SevenNet-0 (machine-learned potential) run on Pt3Ir2Al (Cmmm) finished: V/N = 14.8 Å³/atom
HSE03 run on AsBa2 (I4/mmm), under biaxial strain of -1.5% in the (100) plane finished: V/N = 37.4 Å³/atom [experiment: unstrained AsBa2 (I4/mmm): volume 38.07 Å³/atom (diffraction)]
DFT (r2SCAN) run on AgNpSb2 (P4/nmm) finished: V/N = 25.3 Å³/atom
PET-OMat-S (machine-learned potential) run on MoTi5 (P4/mmm) finished: V/N = 17.0 Å³/atom
DFT (PBEsol) run on IrPd3 (I4/mmm) finished: V/N = 14.3 Å³/atom
Stillinger-Weber (force field) run on Hg3SSe2 (P3m1) finished: V/N = 27.1 Å³/atom
r²SCAN+U run on Ca2O6PtPu (C2/m) finished: V/N = 14.1 Å³/atom
DFT (PBEsol) run on CrCu3Pt4 (I4/mmm) finished: V/N = 13.4 Å³/atom
AM05 run on Hf2Si2TaW (Pmn21), 2:2 superlattice finished: V/N = 16.6 Å³/atom
r²SCAN+U run on PbBeCrF6 (P1) finished: V/N = 13.9 Å³/atom
r²SCAN+rVV10 run on SmPO4 (P6222) finished: V/N = 14.9 Å³/atom [experiment: SmPO4 (P21/c): volume 11.76 Å³/atom (diffraction)]
DFT (r2SCAN) run on AlMn6Si (P4/mmm) finished: V/N = 13.1 Å³/atom